Task: estimate the r2SCAN with HSE06 band edges result for $\mathrm{Au_{Hf}}$ in monoclinic HfO$_2$ [P2$_1$/c].
Answer: photoluminescence linewidth at 300 K for recombination of a valence-band hole with the defect in charge state -2 0.66 eV

Q: What does r2SCAN+rVV10 give for C$_{18}$H$_{12}$ClCu$_2$N$_4$O$_2$ [Ama2]?
A: The single-crystal elastic constant C11 is 122 GPa, the single-crystal elastic constant C12 is 10.8 GPa, the single-crystal elastic constant C13 is 20.8 GPa, the single-crystal elastic constant C22 is 15.7 GPa, the single-crystal elastic constant C23 is 10.0 GPa and the single-crystal elastic constant C33 is 35.1 GPa.

Task: estimate the DFT-HSE06 result for Ag2CdGeTeSe3 [Cm].
Answer: calculated band-gap energy 0.70 eV

Q: What does AM05 give for MgGa$_2$Te$_4$ [C2] (remark: doubtful: it includes the strain energy of another functional's geometry)?
A: The configurational energy (I$\bar{4}$2m ordering taken as zero) is -20.03 meV atom⁻¹.

Q: What does r2SCAN+rVV10 give for ScBr$_3$ [P6$_3$/mmc]?
A: The E$_f$ is -1.82 eV/atom.
Measurements on ScBr3 (R-3) find a formation enthalpy of -711.8 kJ/mol, or -1.844 eV/atom (298 K).

Task: estimate the DFT-r2SCAN result for NbWIr2 [P4/mmm].
Answer: calculated band-gap energy (incl. SOC) 0.00 eV

Task: estimate the r2SCAN+U result for Cs$_6$Cr$_2$O$_7$ [P2$_1$/c].
Answer: occupation n_5p per Cs atom 5.9, barycentre of the filled part of the Cs 5p band referenced to the valence band edge E$_v$ -9.37 eV, occupation n_3d per Cr atom 4.0, barycentre of the filled part of the Cr 3d band referenced to the valence band edge E$_v$ -3.51 eV, occupation n_2p per O atom 5.1 and barycentre of the filled part of the O 2p band referenced to the valence band edge E$_v$ -3.30 eV

Task: estimate the DFT-r2SCAN result for In$_3$BSb$_4$ [I$\bar{4}$2m].
Answer: lowest zone-center optical phonon frequency (negative if imaginary) 47.51 1/cm

Q: What does r2SCAN+rVV10 give for Ba$_3$Ag$_2$Zn$_2$P$_4$ [P$\bar{3}$m1] (remark: may be too low, without LO-TO splitting)?
A: The phonon cut-off frequency ν$_{max}$ is 310 1/cm.

Q: What does DFT-HSE06 give for AgScV$_2$O$_7$ [C2]?
A: The calculated band-gap energy is 3.31 eV.

Task: estimate the PET-MAD-S 1.6 (machine-learned potential) result for 2H-Si.
Answer: volume 20.2 Å3/atom
Experiment gives Si (Fd-3m) a volume of 20.02 Å³/atom (diffraction).

Q: What does r2SCAN + SOC give for p-type conduction in Sc$_2$Se$_3$ [R$\bar{3}$] (remark: The undoped crystal's own electrons and holes change the coefficient by 10 μV/K or more up to 10¹⁸ per cm³ at 900 K, and the second set's often at heavier doping and lower temperature too. Those values hang on the gap, and on giving electrons and holes the same relaxation time. r2SCAN usually makes a gap too narrow. HSE06 gives these bands a gap of 1.68 eV)?
A: The thermopower at 600 K for a doping level of 1e+18 cm⁻³ is 528 μV/K, the thermopower at 600 K for a doping level of 1e+19 cm⁻³ is 334 μV/K, the thermopower at 600 K for a doping level of 1e+20 cm⁻³ is 166 μV/K and the thermopower at 600 K for a doping level of 1e+21 cm⁻³ is 63 μV/K.